compound & observed & theory & formation energy [eV per atom] \\
\hline
hexagonal MgB$_2$ & formation enthalpy -55.66 kJ/mol (calorimetry) & PET-OMat-S (machine-learned potential) & -0.12 \\